Simulation summary

| compound | space group | case | theory | volume per atom [Å3/atom] | experiment |
|---|---|---|---|---|---|
| PbInNbS2 | R3m | - | r2SCAN | 23.1 | - |
| CuCl | P-43m | - | r2SCAN | 19.2 | CuCl (P63mc): volume 21.25 Å³/atom (diffraction) |
| Sc3Au4Ga2 | Amm2 | - | r2SCAN | 18.4 | - |
| LiGaMo2O8 | P-1 | - | r2SCAN | 13.0 | volume 12.93 Å³/atom (293 K, diffraction) |
| RuOsAl2 | P4/mmm | - | PET-OMAD-S (machine-learned potential) | 13.3 | - |
| WB2O6 | Cm | - | r²SCAN+rVV10 | 14.6 | - |
| PtBe | Pm-3m | - | r2SCAN | 11.3 | - |
| NaNCO | R3m | biaxial ε∥ = -1.2%, (0001) plane | r2SCAN | 13.5 | unstrained NaNCO (R3m): volume 13.93 Å³/atom (diffraction) |
| TlAlF4 | P2/c | - | r2SCAN | 16.5 | TlAlF4 (P4/mmm): volume 14.23 Å³/atom (diffraction) |
| Sr2GaTaO6 | C2/m | - | r²SCAN+rVV10 | 12.2 | Sr2GaTaO6 (I4/m): volume 12.27 Å³/atom (298 K, diffraction) |
| Li13Si3 | Pm-3m | - | PBE | 15.4 | - |
| hexagonal La2O3 | - | - | PET-MAD-S 1.6 (machine-learned potential) | 16.3 | La2O3 (Ia-3): volume 18.62 Å³/atom (diffraction) |
| La2Fe2Si2C | C2/m | - | r2SCAN | 18.2 | - |
| CsNiCl3 | P63/mmc | - | r²SCAN+U | 27.1 | volume 25.93 Å³/atom (100 K, diffraction) |
| MnTcSb2O6 | R3 | - | r2SCAN | 16.3 | - |
| zinc blende AlAs | F-43m | -0.8% strain applied along the [001] axis | PBEsol | 22.9 | unstrained AlAs (F-43m): volume 22.67 Å³/atom (diffraction) |
| KAgFeTe2 | Cmme | - | r2SCAN | 29.0 | - |
| ZrSiSe | P4/nmm | - | r2SCAN | 18.9 | volume 18.30 Å³/atom (diffraction) |
| LiMgPt | F-43m | - | r2SCAN | 18.7 | - |
| Hg2UO4 | C2/m | - | r²SCAN+rVV10 | 15.1 | - |
| Li2RhCdIn | R-3m | - | r2SCAN | 16.8 | - |
| Y2HgF7 | C2/m | - | PBE | 14.8 | - |
| LaNdPt2InSnGe2 | Immm | - | r2SCAN | 22.5 | - |
| V2AlC MAX phase | P63/mmc | - | PBE | 12.1 | - |